Y2Ag2In3 (C2/m); r2SCAN; computed band gap 0.00 eV
Cs2TeI6 (Fm-3m); HSE06; lattice parameter along the a axis 11.98 Å; mass density 4.461 g/cm³; average nearest-neighbor distance 3.222 Å [observed: a = 11.709 Å (300 K, time-of-flight neutron powder diffraction), density 4.7 g/cm³ (cubic)]
Co2FeO4 (Imma); r2SCAN+U; Co-projected mean phonon frequency 271 1/cm; Fe-projected mean phonon frequency 253 1/cm; O-projected mean phonon frequency 476 1/cm
Cu6In (R-3); r2SCAN; C15 -32.7 GPa
Hg3Mg4Se7 (R3); PBEsol (remark: doubtful); mean electronic dielectric constant ε∞ 7.225; long-wavelength refractive index n∞ averaged over polarisation directions 2.688
C13H11BrN2O (P-1); r2SCAN+rVV10; computed band gap 2.75 eV
Pd3Te2 (Cmcm); r2SCAN; formation energy from the elements -0.34 eV per atom
Au2In2Pd (R-3m); r2SCAN; density of states at the Fermi energy 0.26 per eV per atom
Zr2VNi9 (P4/mmm); r2SCAN; L* 84; a* (CIELAB colour) 2; CIE b* 0.00; chroma C* 2
CuZn(SO4)2 (P21/c); r2SCAN; Pugh ratio (K/G) 1.81; compressional wave velocity 5.64 km/s; S-wave velocity VS 3.18 km/s; mean acoustic wave velocity 3.54 km/s; TD 467 K; theoretical minimum κL 1.3 W/(m·K)
ScVO4 (Cmcm), V on Sc's site; r2SCAN with HSE06 band edges (remark: further charges may be stable); (+2/+1) CTL above the VBM 1.66 eV; (+2/+1) CTL below the CBM 2.97 eV; (+1/0) CTL above the VBM 2.66 eV; donor ionization energy (+1/0) 1.97 eV; acceptor ionization energy (0/-1) 3.69 eV; (0/-1) CTL below the CBM 0.93 eV
F11Os2Sr (I4/mcm); r2SCAN; E_above_hull 0.0 meV atom⁻¹; cohesive energy Ec 4.41 eV per atom; mass density 5.16 g/cm³; formation energy per atom including spin-orbit coupling -2.444 eV per atom